DFT results

| crystal | space group | system | method | remark | result | observed |
|---|---|---|---|---|---|---|
| VFe3Ni4 | I4/mmm | - | r2SCAN meta-GGA | - | unscreened intraband plasma energy 4.68 eV; lowest principal unscreened plasma frequency 3.62 eV; lowest plasmon frequency 12.45 eV; localised surface plasmon Q factor (−ε_1/ε_2) for 633 nm light 0.17; absorptance averaged over the solar spectrum in the opaque limit 36 %; luminous transmittance T_lum for a 10 nm thin film 12 % | - |
| Zn0.25Mg0.75GeP2 | I-42d | random alloy | HSE06 hybrid DFT | - | theoretical band-gap energy (incl. SOC) 2.08 eV; theoretical band gap bowing parameter 0.00 eV | - |
| CoMn3O8 | R-3m | - | r2SCAN+U+rVV10 | - | shortest Co–O distance 1.89 Å; shortest Mn–O distance 1.90 Å | - |
| PdSi3P2 | P1 | - | HSE06+SOC | - | thermopower S at 300 K (undoped, direction of third-highest electrical conductivity) 243 uV/K; thermopower S at 600 K (undoped, direction of third-highest electrical conductivity) 158 uV/K | - |
| GeSeS | P2/m | on the lattice of SiSeS | rVV10 | - | frequency of the lowest Γ-point optical mode (negative values denote imaginary frequencies) 78.64 cm⁻¹ | - |
| P in place of Ge at the interface of Al(001) on Ge(001) | - | 1.55×10¹⁴ per cm² | HSE06 hybrid DFT | an idealized interface; the same calculation in r2SCAN failed its lab check | relative energy E_rel on an interior Ge lattice site (main interface site taken as zero) 0.94 eV; energy for Ge-site substitution in the third atomic layer of Ge with respect to the main interfacial site 0.37 eV; energy change on moving the impurity from the main interface site to a substitutional site in the first germanium atomic layer 0.00 eV | - |
| B7NAs6 | I-4m2 | - | r2SCAN+D3(BJ) | - | theoretical bandgap 0.53 eV | - |
| SrAlB3O6F2 | P2_1/c | - | r2SCAN meta-GGA | - | bulk elastic modulus 64 GPa | - |
| CaAl4As4S | P3m1 | - | r2SCAN meta-GGA | - | ρ 3.45 g/cm3; E_compound − E_competing phases 50 meV per atom; cohesive energy 4.03 eV atom⁻¹ | - |
| SrCl2 (110) (Fm-3m) with a RuSi (110) (P2_13) overlayer | - | - | r2SCAN+rVV10 | - | work per unit area to separate the interface into two free surfaces 0.75 J m⁻²; minimum interfacial distance 2.30 Å; interface dipole 2.18 eV | - |
| pyrochlore Mn2In2O7(110) | - | a half layer of MnIn termination above 2 O | r2SCAN+U | - | filled surface-state level above E_v 0.54 eV; isotropic surface stress f (tensile positive) -0.8 N/m | - |
| AuSnSe4 | C2/m | - | r2SCAN+rVV10 | - | average partial charge on gold by Bader partitioning 0.14 e; average partial charge on tin by Bader partitioning 1.31 e; average partial charge on selenium by Bader partitioning -0.36 e | - |
| Ca2Co2Si2C | C2/m | - | r2SCAN meta-GGA | - | modulus of elasticity in shear 64.6 GPa; Young's modulus 157 GPa; Poisson's ratio (μ) 0.22; ρ 4.04 g/cm3; bulk modulus 91.6 GPa; universal anisotropy 0.34 | - |
| HgTe | P6_3/mmc | at 0.5 GPa | HSE06 hybrid DFT | doubtful: it relaxed to a cell whose proportions differ from the given one's by over 8% | mean atomic volume 35.5 Å³ per atom | HgTe (F-43m) at ambient pressure: volume 33.70 Å³/atom (diffraction) |
| CuBSe2 (101) (I-42d)/Ca2GeO4 (010) (Pnma) heterointerface | - | - | r2SCAN+rVV10 with HSE06 band edges | - | ΔE_v (CuBSe2 relative to Ca2GeO4) 2.60 eV; ΔE_c (CuBSe2 relative to Ca2GeO4) -0.51 eV | - |
| 1L antimonene/Pd (100) | - | - | r2SCAN+rVV10 | - | ideal work of separation (unrelaxed) 2.213 J m⁻²; interface distance d 2.132 Å; contact work function 5.155 eV; ΔE_vac on adding the sheet -0.615 eV | - |